formula	space group	case	functional	remark	result	measured
manganese trifluoride	No. 15	-	HSE06	-	calculated direct band gap 2.38 eV; theoretical density 3.41 g/cc; formation energy with respect to competing phases -94 meV/atom	density 3.701 g/cm³ (monoclinic, VF3 type, powder, 291 K, X-ray diffraction)
plutonium tetraiodide	No. 2	-	HSE06	-	calculated direct band gap 0.35 eV	-
holmium aluminate perovskite	-	-	GW (G₀W₀@r2SCAN)	4f levels left out	calculated direct band gap 8.79 eV; quasiparticle residue at the top of the valence band 0.80; renormalisation factor Z at the conduction-band minimum 0.85	-
CsYBeTe<sub>3</sub>	No. 63	-	HSE06	-	calculated direct band gap 2.10 eV; calculated E<sub>g</sub>^SOC 1.77 eV; calculated spin-orbit-corrected direct band-gap energy 1.90 eV	-
LiZnAsO<sub>4</sub>	No. 82	-	HSE06	-	calculated direct band gap 5.51 eV; calculated E<sub>g</sub>^SOC 5.23 eV	-
CaV<sub>4</sub>O<sub>4</sub>(PO<sub>4</sub>)<sub>4</sub>	No. 2	-	HSE06	-	calculated direct band gap 1.67 eV	-
MgInGaSe4	I-4	-	HSE06	-	calculated direct band gap 2.67 eV; calculated E<sub>g</sub>^SOC 2.53 eV; calculated spin-orbit-corrected direct band-gap energy 2.53 eV	-
Rb<sub>2</sub>ZnSnF<sub>6</sub>	No. 225	-	r2SCAN	-	calculated direct band gap 4.29 eV; calculated E<sub>g</sub>^SOC 3.56 eV	-
Cu2ZnGeSe2S2	C2	-	HSE06	-	calculated direct band gap 1.28 eV; theoretical density 4.95 g/cc; formation energy with respect to competing phases 11 meV/atom	Cu2ZnGeSe2S2 (alloy, I-4): band gap 1.69 eV (film, external quantum efficiency edge)
CsH<sub>4</sub>F<sub>5</sub>	No. 88	-	HSE06	-	calculated direct band gap 9.66 eV; calculated E<sub>g</sub>^SOC 9.54 eV	-
RbEu(SeO<sub>4</sub>)<sub>2</sub>	No. 12	-	HSE06	-	calculated direct band gap 3.47 eV	-
SrSi7N10	Pc	-	PBE0	-	calculated direct band gap 6.28 eV; theoretical density 3.32 g/cc; formation energy with respect to competing phases 14 meV/atom	-
C<sub>16</sub>H<sub>16</sub>N<sub>2</sub>O<sub>2</sub>S<sub>2</sub>	No. 15	-	HSE06	-	calculated direct band gap 4.83 eV; calculated E<sub>g</sub>^SOC 4.81 eV	-
antimony monohydride	No. 12	-	HSE06	-	calculated direct band gap 2.36 eV; calculated E<sub>g</sub>^SOC 1.45 eV; calculated spin-orbit-corrected direct band-gap energy 1.97 eV	-
Cs<sub>2</sub>NaUOF<sub>5</sub>	No. 107	-	r2SCAN+U	-	calculated direct band gap 2.26 eV; calculated E<sub>g</sub>^SOC 2.05 eV	-
Cs<sub>2</sub>SnAs<sub>2</sub>	No. 72	-	GW (G₀W₀@r2SCAN)	-	calculated direct band gap 2.31 eV; quasiparticle residue at the top of the valence band 0.75; renormalisation factor Z at the conduction-band minimum 0.80; calculated E<sub>g</sub>^SOC 2.02 eV; calculated spin-orbit-corrected direct band-gap energy 2.32 eV	-
CuCrHfS4	Imma	-	HSE06	-	calculated direct band gap 1.10 eV; calculated E<sub>g</sub>^SOC 1.10 eV	-
K<sub>3</sub>BrCl<sub>2</sub>	No. 164	-	HSE06	-	calculated direct band gap 5.86 eV	-
K<sub>3</sub>OsBr<sub>2</sub>F<sub>6</sub>	No. 12	-	HSE06	-	calculated direct band gap 2.08 eV	-
Na<sub>5</sub>Cr<sub>3</sub>F<sub>14</sub>	No. 14	-	r2SCAN+U	-	calculated direct band gap 3.32 eV	-
A-type cerous oxide	-	cell and ions relaxed in r2SCAN+U	G₀W₀@HSE06	-	calculated direct band gap 2.56 eV	band gap 2.4 eV
C8H10Li4O13	C2221	-	HSE06	-	calculated direct band gap 6.44 eV; calculated E<sub>g</sub>^SOC 6.31 eV	-
CsBaBiCl6	P-31c	-	r2SCAN+rVV10	-	calculated direct band gap 4.77 eV; calculated E<sub>g</sub>^SOC 3.50 eV	-
Na<sub>2</sub>Zn<sub>3</sub>SnP<sub>4</sub>	No. 8	-	HSE06	-	calculated direct band gap 0.97 eV; calculated E<sub>g</sub>^SOC 0.97 eV; calculated spin-orbit-corrected direct band-gap energy 0.97 eV	-
TiOSe	No. 198	-	HSE06	-	calculated direct band gap 2.39 eV; calculated E<sub>g</sub>^SOC 1.81 eV	-
Bi<sub>2</sub>Ge<sub>3</sub>O<sub>9</sub>	No. 176	-	GW (G₀W₀@r2SCAN)	-	calculated direct band gap 5.36 eV; quasiparticle residue at the top of the valence band 0.78; renormalisation factor Z at the conduction-band minimum 0.83; calculated E<sub>g</sub>^SOC 5.20 eV; calculated spin-orbit-corrected direct band-gap energy 5.20 eV	-
cubic indium sesquioxide	-	-	r2SCAN	-	calculated direct band gap 1.66 eV	optical gap 3.7 eV
Fr<sub>2</sub>NaNiF<sub>6</sub>	No. 139	-	HSE06	-	calculated direct band gap 3.20 eV; calculated E<sub>g</sub>^SOC 3.02 eV	-
Na<sub>2</sub>NbO<sub>3</sub>F	No. 129	-	r2SCAN	-	calculated direct band gap 3.13 eV	-
C6H20N6O8Pt	P-1	-	HSE06	-	calculated direct band gap 4.77 eV; calculated E<sub>g</sub>^SOC 4.70 eV; calculated spin-orbit-corrected direct band-gap energy 4.70 eV	-
CuHf<sub>2</sub>F<sub>11</sub>	No. 15	-	HSE06	-	calculated direct band gap 2.85 eV; calculated E<sub>g</sub>^SOC 2.85 eV	-
MoOBr2	C2/c	-	HSE06+D3	-	calculated direct band gap 1.68 eV; theoretical density 4.60 g/cc	-